Calculated properties

When PdF2-type CoF2 is calculated with HSE06, the optical dielectric constant is 2.55, the refractive index (RI) is 1.60, the Δn is 0.000, the reflectance R (hν < Eg) is 0.053 and the electronic part of the polarisability (αel) is 2.62 Å³ per formula unit. Experiment gives CoF2 (P42/mnm) a refractive index of 1.524 (at 589 nm, middle principal value). Experiment gives CoF2 (rutile, P42/mnm) an electronic permittivity of 2.25 (single crystal, in the basal plane, 300 K, infrared reflectivity).
We ran r2SCAN+rVV10 on an orthorhombic CaTiO3(010)/c-BN(110) stack and found that its work of separation (WoS) is 1.25 J/m², its closest atomic contact across the interface is 1.46 Å and its potential step due to the interface dipole is -1.29 eV.
When amorphous boron silicon oxide (Si/(B+Si) = 0.41) is calculated with r2SCAN+rVV10 (remark: a learned potential made the glass), the ion-clamped dielectric constant is 2.13 and the total static dielectric constant is 3.54.
When USnSe3 (P21/m) is calculated with r2SCAN+rVV10, the energy separation between the spin-up and spin-down valence band maxima is 0.01 eV and the spin splitting between the conduction band edges is 0.97 eV.
We ran r2SCAN with HSE06 band edges on a Bi-on-Ca antisite defect in CaBi6V4O20 (P-1) (remark: further charges may be stable) and found that its (+1/0) CTL above the VBM is 3.02 eV and its (+1/0) CTL below the CBM is 0.96 eV.
We ran r²SCAN on the (100) surface of Sc2CuSi2 (P4/mbm) and found that its vacuum work function is 3.86 eV.
When Tl3Er3ZrSe8 (R-3m) is calculated with r2SCAN+rVV10, the volume is 28.9 Å3/atom.
We ran r²SCAN on Sr3InAlSn2 (Imm2) and found that its In 5s electron count per atom (filled states) is 1.2, its occupied In 5s band centre relative to EF is -6.11 eV, its In 5p electron count per atom (filled states) is 2.6, its occupied In 5p band centre relative to EF is -2.39 eV, its Al 3p electron count per atom (filled states) is 2.6 and its occupied Al 3p band centre relative to EF is -2.57 eV.
We ran GGA-PBEsol on Sc3Os3Ge2Si (P-62m) and found that its room-temperature resistivity is 109.7 uOhm cm.
We ran r²SCAN on KMg(NH)(NH2) (Pnma) and found that its Fröhlich α (electrons) is 2.91, its electron-polaron binding energy Eb is 120 meV, its polaron effective mass m*p (electron) is 0.77 m_0 and its effective LO phonon energy ħω_LO is 40 meV.
When RuPd2Pt8 (C2/m) is calculated with r²SCAN, the elastic constant C44 is 102 GPa, the elastic constant C55 is 58.2 GPa, the elastic constant C66 is 99.1 GPa, the elastic constant C15 is -13.7 GPa, the elastic constant C25 is -2.7 GPa and the elastic constant C35 is 11.8 GPa.
We ran r²SCAN on RaPbSi2O6 (Cmcm) and found that its phonon free energy at 50 K is 77 meV/atom, its phonon free energy at 100 K is 74 meV/atom, its phonon free energy at 200 K is 61 meV/atom, its phonon free energy at 298 K is 41 meV/atom, its phonon free energy at 600 K is -53 meV/atom and its phonon free energy at 1000 K is -231 meV/atom.
We ran r²SCAN on Zr3Co (I-42m) and found that its average Bader volume per Zr atom is 18.6 Å³ and its average Bader volume per Co atom is 22.2 Å³.
We ran r²SCAN on HfTiZn2 (Fm-3m) and found that its CIELAB lightness is 77, its a* coordinate in CIELAB color space is 2, its CIE b* is 2 and its CIELAB chroma C* is 2.
We ran GGA-PBEsol on UCu2Si2 (I4/mmm) and found that its bulk modulus B0 is 145 GPa.
When Ce2N2Se (P-3m1) is calculated with PET-OMat-S (machine-learned potential), the lowest zone-center optical phonon frequency (negative if imaginary) is 112.8 cm⁻¹.
We ran r²SCAN on Y5Ir4Pd (P4/mmm) and found that its volume is 20.2 Å3/atom.
When Rb2WAs2O9 (P-1) is calculated with r²SCAN, the Bader partial charge averaged over Rb sites is 0.91 e, the Bader partial charge averaged over W sites is 3.08 e, the Bader partial charge averaged over As sites is 2.81 e and the Bader partial charge averaged over O sites is -1.17 e.
We ran r²SCAN on La2Mn3Cu9As7 (P-6) and found that its volume is 16.3 Å3/atom. As measured, it has a volume of 16.37 Å³/atom (173 K, diffraction).
When monoclinic MnGa2S4 is calculated with r²SCAN, the maximum phonon frequency is 441 cm⁻¹, the mean phonon frequency is 215 cm⁻¹, the ΘD from the first moment of the phonon DOS is 412 K, the widest gap in the phonon density of states is 10 cm⁻¹, the zero-point energy is 40.0 meV/atom and the specific heat at constant volume at 298 K is 0.486 J/g·K.
When TaIr2Ge2 (Pnnm) is calculated with r²SCAN, the volume is 15.7 Å3/atom.
We ran r²SCAN on Zn2GaTaN4 (I-42m) and found that its magnetic moment per atom is 0.00 μ_B/atom.
When WPd2Ag (P4/mmm) (-0.75% biaxial strain in the (001) plane) is calculated with HSE06, the volume is 15.4 Å3/atom.
We ran r²SCAN on CaLaSn2 (Amm2) and found that its temperature coefficient of resistance (TCR) at 300 K is 0.35 % per K, its volume resistivity at 77 K is 17 uOhm cm, its 300 K resistivity of a 8 nm line along the most conductive of the three axes is 54 uOhm cm, its current-weighted MFP at 300 K is 3.7 nm, its Drude lifetime τD at T = 300 K is 9.3 fs and its Wiedemann–Franz electronic thermal conductivity at 300 K is 8.3 W m-1 K-1.